Task: estimate the r2SCAN result for CaLaPdGe2 in C2/m.
Answer: elastic constant C44 45.6 GPa, elastic constant C55 43.3 GPa, elastic constant C66 34.9 GPa, elastic constant C15 9.9 GPa, elastic constant C25 -1.0 GPa and elastic constant C35 11.1 GPa

Task: estimate the r2SCAN+rVV10 result for cubic ZrIr3(100)/B1 MgO(100) (remark: this method failed a lab check: work of separation).
Answer: interface separation energy 1.17 J m⁻²

Q: What does DD-RSH-CAM give for a hydrogen interstitial defect (H_i) in O8SnTe3 in Ia-3, #206?
A: The ε(-/+) − E_v is 4.66 eV and the E_c − ε(-/+) is 1.15 eV.

Task: estimate the HSE06 result for the tetragonal AgInS2(110)/tetragonal InGaP2(100) [zincblende (110)] interface (remark: not checked against measurements).
Answer: band offset VBM(AgInS2) − VBM(InGaP2) -0.53 eV and band offset CBM(AgInS2) − CBM(InGaP2) -0.87 eV

Task: estimate the a hybrid's calculation of manganese's light (HSE06 ΔSCF on r2SCAN+U's structure, scaled to measurement) result for BKMgO3 in P213, #198.
Answer: Mn²⁺ emission energy 1.975 eV

Task: estimate the r2SCAN result for Na5Sc3Se4 in P-3m1, #164.
Answer: volume per atom 27.8 A^3/atom

Task: estimate the MS2 result for indium vanadate-III.
Answer: polycrystalline shear modulus G 43.0 GPa, Young's modulus (isotropic average) 110 GPa, isotropic Poisson's ratio 0.280, elastic modulus C11 208 GPa, elastic modulus C12 65.7 GPa and elastic modulus C13 75.2 GPa

Task: estimate the r2SCAN with HSE06 band edges result for an arsenic-on-gallium antisite (AsGa) in Al3As4Ga in P-43m, #215.
Answer: zero-phonon line energy E_ZPL for capture of a hole by the defect with charge 0 0.98 eV, structural relaxation energy after a defect of charge 0 captures a hole 0.10 eV, emission peak energy for radiative hole capture in charge state 0 0.87 eV and emission bandwidth at 300 K for hole capture by a center of charge 0 0.17 eV

Q: What does HSE06 give for electrons in the conduction band of Ruddlesden–Popper Nd2O5S2Ti2?
A: The maximum power factor divided by relaxation time at 300 K is 9.5 ×10¹⁰ W/(m K² s), the maximum power factor divided by relaxation time at 600 K is 19 ×10¹⁰ W/(m K² s) and the maximum power factor divided by relaxation time at 900 K is 28 ×10¹⁰ W/(m K² s).

Task: estimate the r2SCAN result for Fe2Sc3B2N3 in I4/mmm.
Answer: average Bader charge of Fe 0.08 e, average Bader charge of Sc 1.85 e, average Bader charge of B 0.20 e and average Bader charge of N -2.04 e

Task: estimate the r2SCAN+U result for Sr2NiPtO6 in P21/c.
Answer: Ni magnetic moment 1.72 Bohr magnetons and Pt magnetic moment 0.63 Bohr magnetons

Task: estimate the r2SCAN result for AuCaPd2 in P4/mmm, #123.
Answer: mean Ca Bader volume 11.4 Å³, mean Pd Bader volume 18.9 Å³ and mean Au Bader volume 21.3 Å³

Q: What does r2SCAN give for orthorhombic AlNbTi2?
A: The R(450 nm) is 54 %, the R(550 nm) is 55 %, the R(633 nm) is 55 % and the R(650 nm) is 55 %.

Task: estimate the r2SCAN result for the (0001) surface of CaSc3Rh4 in R-3m (ending in half a plane of Ca over Rh).
Answer: work function φ 2.65 eV

Q: What does HSE06 give for Fe2PtB2 in P4/mbm (on the lattice of Fe2NiB2)?
A: The average DOS within approximately ±0.2 eV of the Fermi level is 0.271 states/eV per atom, the electron spin polarization in an energy window around E_F is -13.88 % and the max. atomic spin moment m_s is 2.537 Bohr magnetons.

Q: What does r2SCAN+rVV10 give for BiSn5Te4 in I4/mmm?
A: The plasma energy is 3.33 eV, the v_F,rms is 8.17 ×10⁵ m/s, the ρ_0λ product is 38.3 ×10⁻¹⁶ Ω m², the ω_p,min is 2.62 eV, the maximum Drude plasma frequency is 3.64 eV and the best-axis ρλ is 33.2 ×10⁻¹⁶ Ω m².